First-principles data

According to HSE, NaCu3F7 (C2/c) has a largest unsigned sphere-projected magnetic moment among copper sites of 0.82 Bohr magnetons. According to HSE, Ca4MgAl10C10 (C2/m) has a calculated VBM–CBM gap of 1.81 eV. At the DD-RSH-CAM level, a N_i center in wurtzite boron nitride shows a donor level (+/0) above Ev of 1.80 eV, a donor level (+/0) below Ec of 5.57 eV, an acceptor level (0/−) above Ev of 3.37 eV and an acceptor level (0/−) below Ec of 4.00 eV. At the r2SCAN with HSE06 band edges level, a V_S center in monoclinic Bi1 Br1 Cd1 S2 (C2/m) (4i site at (0.36, 0, 0.95), under the growth conditions most favorable for the defect) (remark: further charges may be stable) shows a defect formation enthalpy with the Fermi energy at midgap of 0.80 eV. At the r2SCAN+rVV10 level, tetragonal CsPb2Cl5 shows a position of the hole polaron level relative to the valence band edge of 2.24 eV and a stabilisation energy of the self-trapped hole relative to the delocalised hole of 0.55 eV. At the r²SCAN level, trigonal ordered PbSi0.25Ge0.75 (P3m1) shows a ρ of 7.118 g/cm^3, an average nearest-neighbor distance of 2.654 Å, an a-axis lattice constant of 4.446 Å, a cell length c of 14.65 Å and a ⟨dNN⟩ (Pb site, 4-fold coordination) of 2.766 Å. According to r²SCAN, the (001) surface of SrCu4SbP2 (P4/mmm) (ending in half a plane of Sr over P) has an outward displacement of the outermost Sr atoms relative to the slab centre of -0.44 Å. According to r2SCAN+rVV10, tetragonal La2 Sr1 Te4 (I-42d) has a distance to the convex hull of 0.0 meV per atom, an E_coh per atom of 4.85 eV atom⁻¹, a ρ of 6.29 g/cm^3 and a formation energy per atom including spin-orbit coupling of -1.923 eV atom⁻¹. At the PET-OMAD-S (machine-learned potential) level, BaCa4Cd (P4/mmm) (-3% biaxial strain in the (001) plane) shows a strain energy Es of 5.749 meV per atom and a mean biaxial stress (tension positive) of -0.821 GPa. At the GGA-PBEsol level, a Se_S center in monoclinic Ag2 Ge1 Hg1 S1 Te3 (Cm) (1 out of 4) shows a ΔE_sub of 0.10 eV. At the r2SCAN+rVV10 level, Ca2Sc2Bi2S (I4/mmm) shows a L* of 67, a colour parameter a* of 1, a CIELAB yellow-blue coordinate b* of -5 and a chroma (C*ab) of 5. At the r2SCAN+rVV10 with HSE06 band edges level, TaN(10-11) (P-62m) on a layered perovskite Ca3Ti2O7(100) substrate (remark: this method failed a lab check: a barrier's change between two metals on one substrate) shows an n-type Schottky barrier height of 0.16 eV and a p-type Schottky barrier height of 3.87 eV. According to r²SCAN, tetragonal Ge4 La2 Rh1 Zn3 (P-4m2) has an imaginary part of the interband dielectric function at 3 eV of 11 and an imaginary part of the interband dielectric function at 5 eV of 9.3. At the HSE level, a Zn_Mg center in tetragonal Ag1 Al1 Mg2 S4 (I-42m) (1 out of 10) shows a calculated width of the largest electronic gap close to EF of 3.486 eV and a calculated gap between the highest occupied and lowest unoccupied levels of 3.486 eV. At the HSE06+D3(BJ) level, monoclinic Nb2 S10 Sn3 (C2/m) (shear strain of +1.5% between the [010] and [100] directions) (remark: doubtful) shows a directionally averaged hole effective mass (harmonic mean) of 0.879 m₀. At the GGA-PBEsol level, monoclinic Al3 Si2 Y2 (C2/m) shows a V/N of 18.7 Å³/atom. As measured, it has a volume of 19.11 Å³/atom (293 K, diffraction). According to r2SCAN+rVV10, amorphous In–Sn–W–O (15.4 at.% In, 13.7 at.% Sn, 5.1 at.% W and 65.8 at.% O) (remark: a learned potential made the glass) has a harmonic phonon specific heat at 100 K of 0.156 J g⁻¹ K⁻¹, a harmonic phonon specific heat at 150 K of 0.227 J g⁻¹ K⁻¹, a harmonic phonon specific heat at 200 K of 0.282 J g⁻¹ K⁻¹, a harmonic phonon specific heat at 250 K of 0.322 J g⁻¹ K⁻¹, a harmonic phonon specific heat at 300 K of 0.352 J g⁻¹ K⁻¹ and a harmonic phonon specific heat at 400 K of 0.391 J g⁻¹ K⁻¹. According to r2SCAN + SOC, CB electrons in monetite (dibasic calcium phosphate) (P1) has a S at carrier concentration 1e+18 cm⁻³ and T = 300 K of -412 μV/K, a S at carrier concentration 1e+19 cm⁻³ and T = 300 K of -221 μV/K and a S at carrier concentration 1e+20 cm⁻³ and T = 300 K of -73 μV/K. According to r2SCAN shifted to the HSE06 gap, Ca2Ti6O11N2 (Cm) has a refractive index n at 12° from [100] (λ = 589 nm) of 2.25, a refractive index nb at 589 nm of 2.34 and a refractive index (589 nm, 22° from c) of 2.45. At the r2SCAN+rVV10 level, rhombohedral Ag3 Bi3 Se8 Zr1 (R-3m) shows a mean Ag Bader volume of 19.4 Å³, a mean Bi Bader volume of 23.6 Å³, a mean Zr Bader volume of 13.8 Å³ and a mean Se Bader volume of 29.8 Å³. At the HSE06 + SOC level, triclinic Au2 Ba1 S1 Se3 Si1 (P1) shows an intrinsic Seebeck coefficient along the direction of highest electrical conductivity at 900 K of 75 μV/K, a 900 K undoped thermopower along the axis of second-highest σ of -530 μV/K and an intrinsic S at T = 900 K along the principal axis with the smallest σ of -102 μV/K. At the r2SCAN+rVV10 level, rhombohedral Br8 Cd3 Sn1 (R-3m) shows an occupied Br 4p band centre relative to the VBM of -2.63 eV. According to r²SCAN, an Ag_Cu center in stannite-type Cu2HgSnTe4 (1 out of 8) has an a-axis lattice constant of 6.297 Å, a cell length c of 12.40 Å, an average bond length at the dopant site (4 nearest neighbors) of 2.755 Å and a relative change in volume per atom of 1.467 %. At the r2SCAN with HSE06 band edges level, a Na_K center in cubic K3 N11 P6 (P4_132) (8c site (0.75, 0.75, 0.75), in equilibrium with the host's decomposition products) shows a defect formation enthalpy with the Fermi energy at midgap of 0.19 eV. At the r2SCAN+rVV10 shifted to the HSE06 gap level, monoclinic Rh1 S4 Sb1 (C2/m) shows a calculated absorption onset energy minus bandgap of 0.34 eV, a direct absorption onset at α = 10 μm⁻¹ of 2.18 eV, a direct contribution to the absorption coefficient at 589 nm of 5.4 per μm and an ideal solar conversion efficiency of a 0.5 micron thick PV cell without phonon-assisted absorption of 17.8 %. According to r2SCAN+rVV10, CsSbS2 (P21/c) has a distance to the convex hull of 0.0 meV per atom, an E_coh per atom of 3.32 eV atom⁻¹, a ρ of 4.12 g/cm^3 and a formation energy per atom including spin-orbit coupling of -0.887 eV atom⁻¹. At the HSE level, monoclinic Ga2 I3 (P2_1/c) shows an optical dielectric constant of 5.22, a real part of the refractive index of 2.29, a Δn of 0.071, a R (below Eg) of 0.153 and an electronic polarizability of 25.6 Å³ per formula unit. At the r2SCAN with HSE06 band edges level, F on O's site in CaSc2TiO6 (R3) (site 9b at 0.08 0.71 0.28, in the growth that favours it most) (remark: further charges may be stable) shows a formation energy (charge +1, Fermi level at VBM) of -3.64 eV and a formation energy (charge 0, Fermi level at VBM) of 0.44 eV. At the GGA-PBEsol level, tetragonal In1 Zn2 Zr1 (I-4m2) shows a lowest optical-branch frequency at the BZ center (negative for an imaginary mode) of 50.98 cm-1. According to r²SCAN, Sr4In3Si (Pmm2) has a shortest In–Si distance of 2.84 Å, a shortest In–In distance of 2.95 Å, a shortest Sr–Si distance of 3.40 Å and a shortest Sr–In distance of 3.42 Å. At the PET-OMat-S (machine-learned potential) level, orthorhombic Ba2 Bi1 Cd6 Sb1 (Amm2) shows a formation energy per atom of -0.42 eV atom⁻¹. According to PET-OMat-S (machine-learned potential), Pt4Pd3Si (I4/mmm) (+1.12% shear strain between [110] and [001]) has a lowest optical-branch frequency at the BZ center (negative for an imaginary mode) of 62.37 cm-1.